Calculated properties

| compound | symmetry | system | method | result | observed |
|---|---|---|---|---|---|
| Ca3Pd4In4 | I-43m | - | DFT (PBEsol) | logarithmic average phonon frequency ω_log 6.3 meV; twice the first moment of the Eliashberg function α²F(ω) 33 meV² | - |
| α-Zr | - | at 3 GPa | DFT (PBE) | D(E) averaged from about 0.2 eV below to about 0.2 eV above EF 1.012 states/eV per atom; mean carrier speed at the Fermi energy 3.340 10⁵ m/s | - |
| ordered Ba0.5Ca0.5Ge2 | #191 | wavelength: 800, thickness: 10 | PBEsol, for the best-conducting or the mean polarisation | lowest plasmon energy (best-conducting or mean polarization) 11.93 eV | - |
| Cs2NbOF5 | #107 | - | GW (G0W0 from r2SCAN) | theoretical VBM–CBM gap 8.5 eV | - |
| SrZnSiO4 | #9 | - | DFT (PBE) | density ρ 4.16 g/cm³; formation energy with respect to competing phases 30 meV/atom; E_coh per atom 5.37 eV/atom | - |
| ordered Ti0.5Hf0.5Si0.5Ge0.5 | #35 | - | DFT (PBEsol) | D(E) averaged from about 0.2 eV below to about 0.2 eV above EF 0.513 states/eV per atom; mean carrier speed at the Fermi energy 3.695 10⁵ m/s; direction-averaged ωp 4.379 eV; orientationally averaged ρλ figure of merit 13.63 10⁻¹⁶ Ω m² | - |
| HgSe | I4/m | - | r2SCAN+rVV10 | density ρ 7.45 g/cm³; formation energy with respect to competing phases 99 meV/atom; E_coh per atom 1.88 eV/atom | HgSe (F-43m): cohesive energy 80 kcal/mol; HgSe (cubic, F-43m): density 8.21 g/cm³ (298 K) |
| RaBaF4 | #166 | - | vdW-DF3-opt2 | cell volume per atom 21 Å^3/atom | - |
| fluorite-type SrCl2 | - | +0.5% biaxial strain in the (110) plane | PET-MAD-S 1.6 (machine-learned potential) | cell volume per atom 29 Å^3/atom | unstrained SrCl2 (Fm-3m): volume 28.23 Å³/atom (diffraction) |
| A15 Ta3Au | - | - | r2SCAN meta-GGA | lowest Γ-point phonon frequency excluding acoustic modes (imaginary reported as negative) 78.45 cm⁻¹ | - |
| Ti6BeGe2 | #189 | - | r2SCAN meta-GGA | cell volume per atom 16 Å^3/atom | - |
| Sr2FeOsO6 | #139 | - | PBE+U | largest single-site spin moment (m_max) 4.240 Bohr magnetons | - |